According to BEEF-vdW, MgZn2AsClI2 [Pm] has a volume per atom of 32.9 Å3/atom. According to r2SCAN, orthorhombic FePd5Cu2 [#42] has a volume per atom of 13.9 Å3/atom. At the LDA level, A15 Nb3In shows a volume per atom of 17.9 Å3/atom. When it is measured, the volume is 18.64 Å³/atom (diffraction). At the r2SCAN level, Ba2MnB2O6 [C2/m] (no spin) shows a volume per atom of 12.1 Å3/atom. At the r2SCAN level, tetragonal Cu3FeCr8Se16 [#115] shows a volume per atom of 20.1 Å3/atom. At the r2SCAN level, rhombohedral ZnGa2S4 [#160] shows a volume per atom of 20.3 Å3/atom. At the HSE06 level, trigonal Mg3As2 shows a volume per atom of 21.1 Å3/atom. Experiment gives Mg3As2 (Pn-3m) a volume of 22.70 Å³/atom (diffraction). According to r2SCAN+rVV10, trigonal NaTlAg2Te2 [#164] has a volume per atom of 27.4 Å3/atom. According to r2SCAN, monoclinic CuZn2In [#11] has a volume per atom of 16.3 Å3/atom. At the r2SCAN level, orthorhombic GdIn [#47] shows a volume per atom of 26.9 Å3/atom. When GdIn (P4/mmm) is measured, the volume is 26.70 Å³/atom (diffraction). According to r2SCAN, NaHg2O2I [P6222] has a volume per atom of 21.8 Å3/atom. Experiment gives it a volume of 21.50 Å³/atom (diffraction). At the r2SCAN level, rhombohedral Hf3Rh4Zn [#166] shows a volume per atom of 16.3 Å3/atom. According to r2SCAN, Y6SiP2Se3 [C2/m] has a volume per atom of 23.9 Å3/atom. At the r2SCAN level, hexagonal Ca3PdAu2Sn3 [#189] shows a volume per atom of 23.2 Å3/atom. According to SevenNet-0 (machine-learned potential), monoclinic Si2SnGe [#9] (+2% [001] uniaxial strain) has a volume per atom of 24.6 Å3/atom. According to r2SCAN+D3, Ag2Nb(S2)(P2S6) [Pnma] has a volume per atom of 20.9 Å3/atom. As measured, it has a volume of 20.92 Å³/atom (diffraction).